DFT results

Q: What does PBE0 give for Mg2Ti3O8 [P-1]?
A: The total magnetic moment per atom is 0.0 μB/atom.

Task: estimate the DFT (PBEsol) result for Ni5As [Cmmm] (remark: without LO-TO splitting).
Answer: maximum zone-center phonon frequency (no LO-TO splitting) 293 1/cm

Q: What does RPBE give for a TaNb2Au(001) slab [Cmmm] (remark: on (001), next to Nb)?
A: The dissociative adsorption barrier of gas-phase H2O (RPBE) is 0.89 eV, the RPBE activation energy for H2O* dissociation is 0.99 eV, the RPBE transition-state energy for H2O dissociation is 0.885 eV and the final-state energy E_FS for H2O dissociation (adjacent fragments, RPBE) is -1.09 eV.

Q: What does r²SCAN+rVV10 give for CsNaBa2Cl6 [R3]?
A: The avg. Bader vol. (Cs) is 39.4 Å3, the avg. Bader vol. (Na) is 10.1 Å3, the avg. Bader vol. (Ba) is 28.0 Å3 and the avg. Bader vol. (Cl) is 39.1 Å3.

Q: What does TM give for ordered Mg1.5Zn0.5Au [Cmmm] (remark: doubtful: it includes the strain energy of another functional's geometry)?
A: The ΔH_f is -0.4 eV atom⁻¹.

Q: What does r²SCAN+rVV10 and HSE06 give for SrCaMnSe3 [Cmcm]?
A: The optical dielectric constant is 5.26, the ionic dielectric constant is 5.91, the RI is 2.29, the optical birefringence is 0.076, the normal-incidence reflectivity from ε_∞ is 0.154 and the α_e is 21.9 Å³ per formula unit.

Task: estimate the r²SCAN shifted to the HSE06 gap result for CuNbO3 [P21/c].
Answer: refractive index approximately perpendicular to (001) at a wavelength of 589 nm 3.11, real part of the refractive index at 589 nm with the electric field 10° off the a axis 3.37 and refractive index along the b axis at 589 nm 3.40

Q: What does r²SCAN+rVV10 give for C7H4Ag2O6S [C2/c]?
A: The average volume per atom is 11 Å^3/atom.

Task: estimate the DFT (r2SCAN) result for amorphous Zn0.66In0.18Ga0.16O1.17 (remark: a learned potential made the glass).
Answer: static k value 14.1

Task: estimate the DFT (r2SCAN) result for SnGe3Si6 [Imm2] (-1.5% biaxial strain in the (100) plane).
Answer: strain energy 6.002 meV/atom and half-trace of the in-plane stress tensor (compression negative) -2.944 GPa

Task: estimate the r²SCAN+rVV10 result for GeSb2Te4(0001) [R-3m] on MoTe2(0001) [P63/mmc].
Answer: work of separation W_sep 0.286 J m⁻², shortest distance across the interface 3.80 Å and interface dipole barrier -0.0150 eV

Task: estimate the DFT (r2SCAN) result for SrMgIn2 [Cmcm].
Answer: colour parameter L* 81, CIELAB red-green coordinate a* 2, CIELAB b* -3 and chroma in the CIE L*a*b* colour space 3

Task: estimate the DFT (r2SCAN) result for CdP3 [Pmmn].
Answer: reflectance at 450 nm 34 %, reflectance at 550 nm 27 %, reflectance at 633 nm 38 % and reflectance at 650 nm 41 %

Q: What does r²SCAN+rVV10 give for K2ZnSnTe4 [I-42m]?
A: The m* of holes parallel to the (001) plane is 0.59 m₀ and the hole mass parallel to the c-axis is 1.0 m₀.

Q: What does DFT (r2SCAN) give for Sr2InRhO5 [Cmc21]?
A: The C11 is 226 GPa, the C12 is 68.2 GPa, the C13 is 53.7 GPa, the C22 is 262 GPa, the C23 is 86.8 GPa and the C33 is 88.5 GPa.

Task: estimate the PET-OMAD-S (machine-learned potential) result for HgTlAlSeTe3 [P1].
Answer: lowest optical phonon frequency at Γ (imaginary shown as negative) 34.81 1/cm

Q: What does DFT (r2SCAN) give for BaAgZn [P63/mmc]?
A: The reflectance at 450 nm is 62 %, the reflectance at 550 nm is 66 %, the reflectance at 633 nm is 69 % and the reflectance at 650 nm is 69 %.

Q: What does DFT (r2SCAN) give for SrMgGe2 [Pnma]?
A: The magnitude of the Mg quadrupole coupling constant is 3.22 MHz and the highest nuclear quadrupole resonance frequency of magnesium is 0.914 MHz.

Q: What does DFT (LDA) give for CaO (burnt lime) (12 GPa)?
A: The average volume per atom is 12 Å^3/atom.
Experiment gives CaO (Fm-3m) at ambient pressure a volume of 13.92 Å³/atom (298 K, diffraction).

Task: estimate the DFT (PBEsol) result for Mg2CdZnO4 [R3m].
Answer: direction-averaged hole mass m_h (harmonic mean) 1.122 m₀, G_H 77.41 GPa, aggregate Young's modulus Y (VRH) 199.9 GPa, C11 266.6 GPa and C12 104.5 GPa

Q: What does DFT (PBEsol) give for Rb2ZnGe [Cmcm]?
A: The ΔH_f is -0.1 eV atom⁻¹.

Task: estimate the DFT (r2SCAN) result for V2SnC MAX phase (remark: the magnetic order is undecided).
Answer: maximum local magnetic moment 0.31 μB, J_s 0.00 T, modulus of the electron spin polarization P(E_F) 0.00 % and ferromagnetic stabilization energy relative to the lowest competing magnetic order -1 meV per magnetic atom

Q: What does DFT (r2SCAN) give for La3Co2B2N3 [I4/mmm]?
A: The average volume per atom is 14 Å^3/atom.

Q: What does hybrid DFT (HSE06) give for F on O's site in CaAu2O4 [I41/a] (remark: further charges may be stable)?
A: The charge-state transition level (0/1+) referenced to the VBM is 2.04 eV, the charge-state transition level (0/1+) under the CBM is 1.31 eV, the charge-state transition level (1−/0) referenced to the VBM is 2.90 eV and the charge-state transition level (1−/0) under the CBM is 0.45 eV.